Within r2SCAN + spin-orbit coupling, conduction electrons in AlZn2CuTe4 (I-42m, no. 121) is found to have an absolute Seebeck coefficient S(T = 600 K) at doping level N = 1e+18 cm⁻³ of -450 μV/K, an absolute Seebeck coefficient S(T = 600 K) at doping level N = 1e+19 cm⁻³ of -274 μV/K, an absolute Seebeck coefficient S(T = 600 K) at doping level N = 1e+20 cm⁻³ of -155 μV/K and an absolute Seebeck coefficient S(T = 600 K) at doping level N = 1e+21 cm⁻³ of -91 μV/K.
Within r2SCAN + spin-orbit coupling, holes in Bi4Ba8O17 (P1, no. 1) (remark: The undoped crystal's own electrons and holes change the coefficient by 10 μV/K or more up to 10¹⁸ per cm³ at 900 K, and the second set's often at heavier doping and lower temperature too. Those values hang on the gap, and on giving electrons and holes the same relaxation time. r2SCAN usually makes a gap too narrow. HSE06 gives these bands a gap of 1.60 eV) is found to have an absolute Seebeck coefficient S(T = 300 K) at doping level N = 1e+18 cm⁻³ of 495 μV/K, an absolute Seebeck coefficient S(T = 300 K) at doping level N = 1e+19 cm⁻³ of 297 μV/K, an absolute Seebeck coefficient S(T = 300 K) at doping level N = 1e+20 cm⁻³ of 104 μV/K and an absolute Seebeck coefficient S(T = 300 K) at doping level N = 1e+21 cm⁻³ of 5 μV/K.
Within r2SCAN+U, CuV2O10P2 (P2_1/c, no. 14) is found to have an electric field gradient Vzz at Cu of -19.6 ×10²¹ V/m², an EFG asymmetry parameter η at the Cu site of 0.10, an unsigned quadrupole coupling constant (QCC) of Cu of 104 MHz, a highest nuclear quadrupole resonance frequency of copper of 52.2 MHz, an electric field gradient Vzz at V of 9.49 ×10²¹ V/m² and an EFG asymmetry parameter η at the V site of 0.07.
Within r²SCAN, magnesium manganite (MgMn2O4) (I4_1/amd, no. 141) is found to have a site-averaged Mn spin moment (incl. induced contributions) of 3.94 μ_B.
RhInS3 (I4_1/amd, no. 141) (temperature: 600, bands: hse06, carriers: electrons, doping: 19) was studied in AMSET without the carriers' screening of phonons (r2SCAN's bands fitted to HSE06's, with spin-orbit coupling), where its electron mobility at 600 K (AMSET) equals 38 cm²/(V s), its electron mobility μe at 600 K along the second-highest-mobility axis (AMSET) equals 43 cm²/(V s), its polar optical phonon (POP) fraction of intrinsic electron scattering at 600 K equals 93 %, its Fröhlich scattering rate for electrons in the pristine material at 600 K equals 81.6 per ps, its μe (n = 10¹⁹ cm⁻³, 600 K, AMSET) equals 33 cm²/(V s) and its electrical conductivity σ calculated with AMSET for 10¹⁹ cm⁻³ electron doping at 600 K equals 52 S/cm.
CdHgSeS (R3m, no. 160) was studied in r2SCAN + spin-orbit coupling (remark: The undoped crystal's own electrons and holes change the coefficient by 10 μV/K or more up to 10¹⁸ per cm³ at 300 K, up to 10¹⁹ at 600 K and up to 10²⁰ at 900 K, and the second set's often at heavier doping and lower temperature too. Those values, of which some even have their sign reversed, hang on the gap, and on giving electrons and holes the same relaxation time. r2SCAN usually makes a gap too narrow. HSE06 gives these bands a gap of 0.58 eV), where its S (undoped, τ ∝ 1/DOS, 300 K) equals -205 μV/K, its S (undoped, τ ∝ 1/DOS, 600 K) equals -101 μV/K and its S (undoped, τ ∝ 1/DOS, 900 K) equals -73 μV/K.
caesium borohydride (CsBH4) (P4_2/nmc, no. 137) was studied in r²SCAN, where its me* (∥ ab) equals 0.64 m0 and its electron mass parallel to the c-axis equals 0.70 m0.
The (100) facet of C4H5LiO2 (C2/c, no. 15) (top layer H, then HC) was studied in r2SCAN+rVV10, where its E_surf equals 0.09 J m-2.
Within r²SCAN, AlInSc3 (Cmcm, no. 63) is found to have an electron occupation of the 3p subshell per aluminum atom of 2.4 and an occupied Al 3p band centre relative to EF of -2.46 eV.
InRh2P (Pmmn, no. 59) was studied in r²SCAN, where its compression modulus equals 158 GPa.
RhTb2Si3 (P6_3/mmc, no. 194) was studied in r²SCAN, where its volume per atom equals 19.1 Å³/atom.
Within r2SCAN + spin-orbit coupling, NbMn2Se6 (C2/m, no. 12) is found to have an orbital magnetic moment of niobium with spins along [−0.60 0 1] of -0.010 μ_B and a Nb orbital moment for magnetization along the b axis of -0.015 μ_B.
Measurements on LuN (Fm-3m) find a highest zone-centre phonon of 273 cm⁻¹ (film, far-infrared FTIR). Within HSE, rock-salt lutetium nitride is found to have a highest zone-centre vibrational wavenumber from HSE06, excluding the LO shift of 224 1/cm, an IR intensity of the strongest mode (HSE06) of 3786 km/mol per formula unit, a HSE06 total integrated infrared absorption intensity per unit volume of 140.72 km/mol per Å³, a HSE06 intensity of the strongest IR band as a share of the total IR intensity of 100 % and a position of the strongest IR peak (HSE06) of 224 1/cm.
Tb5Ni2In4 (Pbam) was studied in r²SCAN, where its electric field gradient Vzz at Ni equals 6.26 ×10²¹ V/m², its EFG asymmetry parameter η at the Ni site equals 0.39, its unsigned quadrupole coupling constant (QCC) of Ni equals 24.5 MHz and its highest nuclear quadrupole resonance frequency of nickel equals 12.6 MHz.
Hf2VS3Se3 (P3m1, no. 156) was studied in rVV10, where its elastic stiffness constant C13 equals 13.21 GPa, its elastic stiffness constant C33 equals 43.82 GPa, its elastic stiffness constant C44 equals 11.70 GPa, its largest on-site spin moment equals 1.231 μ_B and its Poisson's ratio (Hill) equals 0.249.
Ca2Pd2Bi (C2/c) was studied in GGA-PBEsol, where its volume per atom equals 22.8 Å³/atom.